{"formula": "Si2H7NS", "sg": "Cc", "xc": "rVV10", "volume [A^3/atom]": 12.3}
{"formula": "Mn3CoP4", "sg": "Pm", "xc": "DFT (r2SCAN)", "11 component of the elastic stiffness tensor in Voigt notation [GPa]": 299, "12 component of the elastic stiffness tensor in Voigt notation [GPa]": 44.5, "13 component of the elastic stiffness tensor in Voigt notation [GPa]": 62.8, "22 component of the elastic stiffness tensor in Voigt notation [GPa]": 204, "23 component of the elastic stiffness tensor in Voigt notation [GPa]": 65.1, "33 component of the elastic stiffness tensor in Voigt notation [GPa]": 284}
{"formula": "AlTi2V2N3", "sg": "P63/mmc", "xc": "DFT (r2SCAN)", "magnitude of the Ti quadrupole coupling constant [MHz]": 2.44, "highest-frequency Ti NQR line [MHz]": 0.496, "Vzz(V) [×10²¹ V/m²]": -0.95, "EFG asymmetry parameter η at the V site": 0.22, "magnitude of the V quadrupole coupling constant [MHz]": 1.20, "highest-frequency V NQR line [MHz]": 0.255}
{"formula": "MgCd2As2", "sg": "P-3m1", "xc": "DFT (r2SCAN)", "hull distance [meV per atom]": 44, "atomisation energy per atom [eV/atom]": 2.26, "ρ [g/cm3]": 5.94}
{"formula": "Mn2Ru3Ga", "sg": "Cmmm", "xc": "DFT (r2SCAN)", "average atomic basin volume of manganese from Bader analysis [Å^3]": 10.0, "average atomic basin volume of ruthenium from Bader analysis [Å^3]": 16.4, "average atomic basin volume of gallium from Bader analysis [Å^3]": 11.1}
{"formula": "NaPrO2", "sg": "I4_1/amd", "xc": "r2SCAN shifted to the HSE06 gap", "refractive index extrapolated to infinite wavelength": 1.87, "optical permittivity ε_opt": 3.49, "n(589 nm)": 1.90, "Δn(λ → ∞)": 0.025, "birefringence Δn at 589 nm": 0.027, "Abbe coefficient": 33}
{"formula": "AgNi", "sg": "Pm-3m", "xc": "DFT (r2SCAN)", "remark": "without LO-TO splitting", "highest-frequency Γ mode without LO–TO splitting [cm^-1]": 217}
{"formula": "C13H17BrN2O", "sg": "P21", "xc": "r2SCAN+rVV10", "calculated band gap [eV]": 3.94}
{"formula": "Ba3Sr2Ca4Mg3Si6O24", "sg": "P3", "xc": "DFT (r2SCAN)", "average atomic basin volume of barium from Bader analysis [Å^3]": 22.5, "average atomic basin volume of strontium from Bader analysis [Å^3]": 15.4, "average atomic basin volume of calcium from Bader analysis [Å^3]": 11.9, "average atomic basin volume of magnesium from Bader analysis [Å^3]": 4.5, "average atomic basin volume of silicon from Bader analysis [Å^3]": 2.8, "average atomic basin volume of oxygen from Bader analysis [Å^3]": 14.8}
{"formula": "Nb2V5Mo5", "sg": "C2/m", "xc": "DFT (r2SCAN)", "resistivity × MFP, worst axis [×10⁻¹⁶ Ω m²]": 10.3, "spin polarization P of the electric current [%]": 21}
{"formula": "HfOsSi", "sg": "P-62m", "xc": "DFT (r2SCAN)", "density of states at the Fermi energy including spin-orbit interaction [per eV per atom]": 0.42, "E_coh (SOC) [eV/atom]": 7.04}
{"formula": "Al5GaN5As", "sg": "P1", "case": "-2.4% biaxial strain parallel to (001)", "xc": "hybrid DFT (HSE06)", "d_max from N to its first coordination shell [Å]": 2.006, "perpendicular strain ε⊥ along the (001) normal [%]": 1.934}
{"formula": "Ta2IrAl3", "sg": "P63/mmc", "case": "at 8 GPa", "xc": "DFT-PBEsol", "volume [A^3/atom]": 14.6}
{"formula": "CoVWN4", "sg": "P2/m", "xc": "DFT (r2SCAN)", "volume [A^3/atom]": 10.4}
{"formula": "ZrAsH", "sg": "P-6m2", "xc": "DFT (r2SCAN)", "CIELAB lightness L*": 77, "CIELAB a* (+ red, − green)": -4, "b*": 1, "colour coordinate C* (CIELAB)": 4}
{"formula": "K2Sn2Se3(010) slab", "sg": "Pmmn", "xc": "r2SCAN+rVV10", "specific surface energy [J/m²]": 0.16}
{"formula": "Sr4As2Te", "sg": "Fd-3m", "xc": "r2SCAN+rVV10", "strontium phonon band centre [cm^-1]": 109, "arsenic phonon band centre [cm^-1]": 130, "tellurium phonon band centre [cm^-1]": 77}
{"formula": "ZnSe", "case": "ruthenium interstitial migration, +2 charge state", "xc": "hybrid DFT (HSE06)", "remark": "The program warned of excitonic_instability at the lowest form or on the highest hop, so an electronic state may not be the lowest; At the highest saddle the closed shell isn't the lowest electronic state; If the spin changes on the way, to 2 unpaired electrons, the barrier in r2SCAN in the smaller cell could be as low as 1.50 eV; If the spin changes on the way, to 4 unpaired electrons, the barrier in r2SCAN could be as low as 1.34 eV", "barrier to long-range migration in three dimensions [eV]": 2.38}
{"formula": "Fe2SnSb2", "sg": "C2/c", "xc": "DFT (r2SCAN)", "resistivity × MFP, worst axis [×10⁻¹⁶ Ω m²]": 35.0}
{"formula": "BaSi", "sg": "Cmcm", "lab value": "volume = 30.97 Å³/atom (diffraction)", "xc": "DFT (r2SCAN)", "volume [A^3/atom]": 31.6}
{"formula": "ZnTa2O6", "sg": "Imm2", "xc": "DFT (r2SCAN)", "average atomic basin volume of zinc from Bader analysis [Å^3]": 9.4, "average atomic basin volume of tantalum from Bader analysis [Å^3]": 9.1, "average atomic basin volume of oxygen from Bader analysis [Å^3]": 13.4}
{"formula": "lead sulfide (100) [Fm-3m] deposited on magnesium oxide (100) [Fm-3m], lattice match 2", "xc": "r2SCAN+rVV10 with HSE06 band edges", "ΔEv (film relative to the substrate) [eV]": 2.23, "ΔEc (film relative to the substrate) [eV]": -4.02}
{"formula": "1L bismuth selenide contacted by cadmium (0001)", "xc": "r2SCAN+rVV10", "Wad (unrelaxed) [J/m²]": 0.475, "vertical separation dz at the interface [Å]": 3.025, "WF of the contact [eV]": 4.035, "vacuum level (VL) shift due to the added sheet [eV]": 0.541}
{"formula": "BeB9O13(OH)3", "sg": "P1", "xc": "DFT (r2SCAN)", "decomposition energy ΔEd (compound minus competing phases) [meV per atom]": 36}